Mg₁₆AuAl₁₂ [Cm] by r2SCAN (remark: metallic, and in good metals electrons carry most of the heat) => Pugh's ratio B/G 2.07, longitudinal wave velocity 5.86 km s⁻¹, shear wave velocity 3.17 km s⁻¹, average acoustic velocity 3.54 km s⁻¹, θ_Debye 392 K, minimum lattice thermal conductivity κ_min 0.94 W m-1 K-1
CrFeRuGe [F4̄3m] by r2SCAN => interband contribution to ε2 at 0.5 eV 3.7, interband contribution to ε2 at 0.75 eV 21, interband contribution to ε2 at 1 eV 34, interband contribution to ε2 at 1.25 eV 35, interband contribution to ε2 at 1.5 eV 32, interband contribution to ε2 at 2 eV 34
MnFe₁₅ [Pm3̄m] by r2SCAN => elastic constant C11 215 GPa, elastic constant C12 137 GPa, elastic constant C44 108 GPa
Pt₇Ag₄ [Cm] by r2SCAN => calculated band-gap energy (incl. SOC) 0.00 eV
Cs₂PtI₂Br₄ [I4/mmm] by r2SCAN+rVV10 => average volume of cesium atoms by Bader partitioning 37.0 Å^3, average volume of platinum atoms by Bader partitioning 16.9 Å^3, average volume of iodine atoms by Bader partitioning 43.7 Å^3, average volume of bromine atoms by Bader partitioning 35.3 Å^3
PdTe₂ [C2/m] by r2SCAN+rVV10 => shear modulus μ 24.4 GPa, tensile modulus 65.8 GPa, Poisson's ratio (μ) 0.35, volumetric mass density 7.96 g/cm^3, inverse volume compressibility 70.2 GPa, universal anisotropy index (5G_V/GR + KV/KR − 6) 0.44; vs lab value: PdTe2 (CdI2 type, P-3m1): density 8.29 g/cm³ (polycrystal); PdTe2 (trigonal layered CdI2-type, P-3m1): bulk modulus 62.9 GPa (powder, 300 K, high-pressure XRD)
Pt9Si [C2/m] by r2SCAN => volumetric mass density 19.16 g/cm^3, decomposition energy (negative if stable) 5 meV per atom, atomisation energy per atom 5.82 eV per atom, N(EF) 1.24 per eV per atom
LaRu2Ga2B [P4/mmm], Cd substituting for Ga, 1 in 8 by PBEsol => electronic DOS in a window of about ±0.4 eV centered on the Fermi energy 0.382 states/eV per atom
CrB-type HfAl [Cmcm] by r2SCAN => total magnetic moment per atom 0.0 μ_B/atom
NdFe3(BO3)4 [R32] by r2SCAN+U => root-mean-square displacement of oxygen along the c axis at 298 K 0.105 Å, rms vibrational amplitude of oxygen in a direction perpendicular to c at 298 K 0.086 Å
AgZnAl₆ [Amm2] by r2SCAN => interband contribution to ε2 at 0.5 eV 152, interband contribution to ε2 at 0.75 eV 55, interband contribution to ε2 at 1 eV 28, interband contribution to ε2 at 1.25 eV 23, interband contribution to ε2 at 1.5 eV 25, interband contribution to ε2 at 2 eV 25
YScGe₂O₇ [C2] by MACE-MPA-0 (machine-learned potential) => lowest zone-centre optic mode frequency (negative when imaginary) 92.89 cm^-1
CaAlO(BO₃) [Ccc2], Be at the B position, at the allowed chemical potentials that minimize its formation energy by r2SCAN with HSE06 band edges => formation energy (charge +2, Fermi level at VBM) 0.64 eV, formation energy (charge +1, Fermi level at VBM) 1.78 eV, formation energy (charge 0, Fermi level at VBM) 2.94 eV, formation energy (charge -1, Fermi level at VBM) 4.71 eV
film of In on InAlP₂(110) by r2SCAN with HSE06 band edges (remark: this method failed a lab check: a barrier's change between two contacts on one III–V crystal; this method failed a lab check: a barrier's change between two nitrides or other such compounds on Si or Ge) => Schottky barrier to the conduction band 1.25 eV, Schottky barrier to the valence band 0.985 eV
BaSr₂S₃ [P3̄m1] by r2SCAN+rVV10 shifted to the HSE06 gap => threshold energy for direct absorption of 1 per micrometer 3.62 eV, calculated energy difference ΔE (absorption onset minus band gap) 0.38 eV, threshold energy for direct absorption of 10 per micrometer 3.80 eV, direct optical absorption coefficient α at λ = 589 nm 0.00 per μm, ideal solar conversion efficiency of a 0.5 micron thick PV cell without phonon-assisted absorption 0.7 %
CaHI(001) (P4/nmm) on top of NbFeSb(110) (F4̄3m) by r2SCAN+rVV10 => work per unit area to separate the interface into two free surfaces 0.59 J/m2, shortest distance across the interface 2.70 Å, interface dipole barrier -0.60 eV
NaHg2Cl5 [P1] by r2SCAN+rVV10 => V/N 28 Å³/atom
ordered VGa₀.₂₅Al₀.₇₅ [C2/m] by r2SCAN => largest sphere-integrated spin magnetic moment 1.53 μ_B
Cs₂PbCd₂Se₄ [C2/m] by r2SCAN+rVV10 => minimum cadmium–selenium bond distance d_min 2.58 Å, minimum lead–selenium bond distance d_min 3.09 Å, minimum cesium–selenium bond distance d_min 3.65 Å
Hf₅NiSb₃ [P6₃/mcm] by r2SCAN => worst-axis ρ0λ 31.3 ×10⁻¹⁶ Ω m²
Rb₂TbYO₄ [P3̄m1], vanadium at the Y position by DD-RSH-CAM (remark: 4f levels left out) => Ec − ε(+/2+) 5.24 eV, ε(0/+) − Ev 2.72 eV, Ec − ε(0/+) 4.20 eV, ε(-/0) − Ev 5.14 eV
La₈GeAs₃Se₄ [R3̄m] by r2SCAN+rVV10 => worst-axis ρ0λ 24.1 ×10⁻¹⁶ Ω m²
Sr₂Ca₂Sb₂O [I4/mmm] by r2SCAN+rVV10 and r2SCAN => ⟨ħω_LO⟩ 28 meV
Y₂Co₅B₂ [Cmcm] by r2SCAN => Y 4d projected DOS at the Fermi level (states/eV per Y atom) 0.33, Co 3d projected DOS at the Fermi level (states/eV per Co atom) 0.74, B 2p projected DOS at the Fermi level (states/eV per B atom) 0.16
FeNiAs₄ [P2/m] by r2SCAN => incompressibility 127 GPa
C6Cl2N2S4 [P21/c] by HSE06+D3(BJ) (remark: doubtful: it includes the strain energy of another functional's geometry) => formation energy 0.1 eV per atom
Sc₂O₃ [R3̄c], conduction electrons by HSE06 + spin-orbit coupling => thermoelectric power (TEP) at 900 K with doping of 1e+18 per cubic centimetre -866 μV/K, thermoelectric power (TEP) at 900 K with doping of 1e+19 per cubic centimetre -668 μV/K, thermoelectric power (TEP) at 900 K with doping of 1e+20 per cubic centimetre -469 μV/K, thermoelectric power (TEP) at 900 K with doping of 1e+21 per cubic centimetre -272 μV/K
La2Y2Mg [C2/m] by r2SCAN => interband contribution to ε2 at 0.5 eV 73, interband contribution to ε2 at 0.75 eV 61, interband contribution to ε2 at 1 eV 48, interband contribution to ε2 at 1.25 eV 37, interband contribution to ε2 at 1.5 eV 29, interband contribution to ε2 at 2 eV 18
Ti₂Ge [I4/mcm] by r2SCAN => lightness (L*) 77, a* value 2, b* 5, chroma C* 5
P63/mmc TaS2(0001) on P213 CoSi(110) by r2SCAN+rVV10 => work per unit area to separate the interface into two free surfaces 0.889 J/m2, shortest distance across the interface 2.17 Å, contact potential difference V_CPD 1.04 eV
ScY₂Ga₂N₅ [Imm2] by PET-OMAD-S (machine-learned potential) (remark: without LO-TO splitting) => highest Γ-point phonon frequency 643 cm^-1
cristobalite-type BAsO₄, vacant O site by HSE06 => ε(0/2+) − Ev 2.23 eV, Ec − ε(0/2+) 4.63 eV